{"formula": "La2Ag4Al5", "sg": "Immm", "xc": "r2SCAN meta-GGA", "elastic constant (C44) [GPa]": 38.5, "elastic constant (C55) [GPa]": 41.0, "elastic constant (C66) [GPa]": 51.7}
{"formula": "NbMo3", "sg": "P2_1/m", "xc": "r2SCAN meta-GGA", "volume [Å³ per atom]": 17}
{"formula": "4H-SiC–a-P0.7Si0.3O2.35 interface", "xc": "r2SCAN with hybrid band edges", "remark": "a learned potential made the glass; this method failed a lab check: barrier for electrons", "electron barrier [eV]": 4.76}
{"formula": "Cd3IrO6", "sg": "R-3", "case": "(11-20) face", "xc": "r2SCAN meta-GGA", "surface energy [J/m²]": 0.9}
{"formula": "Bi2RuO6", "sg": "P4_2/mnm", "case": "evaluated at temperature T = 300 K", "xc": "r2SCAN meta-GGA", "cubic forces at classical thermal displacements percent of harmonic": 17, "four phonon percent of heat carrying phonons scattering": 10, "tunnelling percent of conductivity": 16}
{"formula": "WO3", "sg": "P2_1/c", "case": "N substitutional on O (N_O), 4e site (0.04, 0.54, 0.28)", "xc": "r2SCAN with HSE06 band edges", "zero phonon line (electron capture at charge 0) [eV]": 1.56, "relaxation energy (electron capture at charge 0) [eV]": 1.08, "mean phonon energy (electron capture at charge 0) [meV]": 58, "lower bound on the Huang Rhys factor (electron capture at charge 0)": 18.6, "classical barrier to nonradiative capture (electron capture at charge 0) [eV]": 0.05}
{"formula": "K2ZnGeSe4", "sg": "I-42m", "xc": "r2SCAN meta-GGA", "formation energy [eV per atom]": -1.0}
{"formula": "glassy La40O60", "case": "electrons trapped by the film itself", "xc": "HSE06 hybrid DFT", "remark": "this method missed its lab check; a learned potential made the glass", "standard deviation over sites of the vertical level above valence band (charge -1 to 0) [eV]": 0.12, "standard deviation over sites of the vertical level above valence band (charge -2 to -1) [eV]": 0.11}
{"formula": "Hf2Ga3Al", "sg": "Cmmm", "xc": "r2SCAN meta-GGA", "bulk modulus [GPa]": 116}
{"formula": "β-Cd3TeO6", "xc": "r2SCAN meta-GGA", "electronic permittivity by r2SCAN": 4.12}
{"formula": "Ir5B4", "sg": "P63/mmc", "xc": "r2SCAN meta-GGA", "absorption of a small sphere in water (400 to 700 nm) [μm²/μm³]": 13, "absorption of a small sphere in water (700 to 1350 nm) [μm²/μm³]": 5.1}
{"formula": "CuNbO3", "sg": "C2/m", "case": "under uniaxial strain of +0.5% in the [001] direction", "measured": "unstrained CuNbO3 (C2/m): volume = 13.54 Å³/atom (diffraction)", "xc": "PET-MAD-S 1.6 (machine-learned potential)", "volume [Å³ per atom]": 14}
{"formula": "ScTiCu4Ga2", "sg": "P4/mmm", "xc": "DFT-LDA", "volume [Å³ per atom]": 14}
{"formula": "AgAuSn", "sg": "I4mm", "xc": "OFR2", "remark": "doubtful: the k-mesh, or the interpolation on it, may be too coarse", "density of states within about 0.2 eV of the Fermi level [states/eV per atom]": 0.314, "mean Fermi velocity [10⁵ m/s]": 9.734}
{"formula": "BiScTe3", "sg": "R3m", "xc": "HSE06+D3", "net magnetic moment [μB per atom]": 0.0}
{"formula": "BAsO3", "sg": "P2_1/c", "xc": "r2SCAN+rVV10", "vibrational free energy (50 K) [meV/atom]": 98, "vibrational free energy (100 K) [meV/atom]": 96, "vibrational free energy (200 K) [meV/atom]": 88, "vibrational free energy (298 K) [meV/atom]": 73, "vibrational free energy (1000 K) [meV/atom]": -150}
{"formula": "WC-type RuB", "case": "Li substitutional on Ru (Li_Ru), site fraction 1/18", "xc": "r2SCAN meta-GGA", "substitution energy [eV]": 2.3}
{"formula": "AgUS3", "sg": "R-3", "xc": "HSE06 hybrid DFT", "calculated band gap [eV]": 1.9}
{"formula": "Sr3LaNb3O12", "sg": "R3", "xc": "r2SCAN meta-GGA", "electron Frohlich coupling": 4.38, "electron polaron binding [meV]": 292, "hole Frohlich coupling": 5.69, "mean longitudinal polar phonon [meV]": 63}
{"formula": "CaNi2P4", "sg": "I4/mmm", "xc": "r2SCAN meta-GGA", "nearest neighbours (Ni–P) [Å]": 2.19, "nearest neighbours (Ca–P) [Å]": 3.03}
{"formula": "Ca2Pt4ZnSn3", "sg": "P-4m2", "xc": "r2SCAN meta-GGA", "remark": "elastically unstable", "elastic constant (C11) [GPa]": 100, "elastic constant (C12) [GPa]": 73.7, "elastic constant (C13) [GPa]": 109, "elastic constant (C33) [GPa]": 151, "elastic constant (C44) [GPa]": 13.0, "elastic constant (C66) [GPa]": -3.4}
{"formula": "SnSbF5", "sg": "Pbcm", "xc": "r2SCAN+rVV10", "mean Bader charge (Sn) [e]": 1.67, "mean Bader charge (Sb) [e]": 2.24, "mean Bader charge (F) [e]": -0.78}
{"formula": "melt-quenched amorphous Co55Zr18Sc5B22", "xc": "r2SCAN meta-GGA", "remark": "a learned potential made the glass", "density [g/cm³]": 7.35}
{"formula": "SrAgSn3", "sg": "I4mm", "xc": "r2SCAN meta-GGA", "states at the Fermi level per eV per atom of its element (Sr 4d)": 0.15, "states at the Fermi level per eV per atom of its element (Ag 4d)": 0.044, "states at the Fermi level per eV per atom of its element (Sn 5s)": 0.053, "states at the Fermi level per eV per atom of its element (Sn 5p)": 0.28}
{"formula": "Tb3Zn11", "sg": "Immm", "xc": "r2SCAN meta-GGA", "elastic constant (C44) [GPa]": 56.7, "elastic constant (C55) [GPa]": 38.8, "elastic constant (C66) [GPa]": 56.9}
{"formula": "ZnB9N", "sg": "R-3m", "xc": "r2SCAN meta-GGA", "electron mass (in the ab plane) [m_e]": 0.31, "electron mass (along c) [m_e]": 0.26}
{"formula": "AgTaTeO6", "sg": "P-31c", "case": "evaluated at temperature T = 600 K", "xc": "r2SCAN meta-GGA", "median speed (heat carriers along the best direction) [km/s]": 1.9, "median lifetime (heat carriers along the best direction) [ps]": 1.3}
{"formula": "Zr2NiAl", "sg": "Pmm2", "xc": "PET-OMat-S (machine-learned potential)", "shear modulus (Hill average) [GPa]": 17.36, "Young's modulus (Hill average) [GPa]": 49.35, "Poisson's ratio (Hill average)": 0.421, "longitudinal speed of sound in a polycrystal [km/s]": 4.545, "transverse speed of sound in a polycrystal [km/s]": 1.678, "elastic Debye temperature [K]": 216.2}
{"formula": "AuBi2As", "sg": "R-3m", "xc": "r2SCAN+rVV10", "interband ε2 (0.5 eV)": 94, "interband ε2 (0.75 eV)": 102, "interband ε2 (1 eV)": 59, "interband ε2 (1.25 eV)": 50, "interband ε2 (1.5 eV)": 35, "interband ε2 (2 eV)": 16}
{"formula": "C substituting for Si at the NiSi(101)/Si(111) interface", "case": "at a coverage of 0.97 × 10¹⁴ atoms cm⁻²", "xc": "r2SCAN meta-GGA", "remark": "another sort of site lies lower; an idealized interface; this method failed its lab check", "segregation energy (from the interior of Si) [eV]": -0.47, "segregation energy (from the interior of NiSi) [eV]": -2.25, "shift of the electron barrier (doped less clean) [eV]": -0.02}
{"formula": "ordered Mg0.5Zn0.5O", "sg": "Cmmm", "xc": "rigid-ion Morse (force field)", "volume [Å³ per atom]": 12}
{"formula": "Li4MgN3H3", "sg": "Imm2", "xc": "r2SCAN shifted to the HSE06 gap", "refractive index at long wavelengths": 1.82, "electronic permittivity": 3.31, "refractive index at 589 nm": 1.86, "birefringence at long wavelengths": 0.078, "birefringence at 589 nm": 0.100, "Abbe number": 28}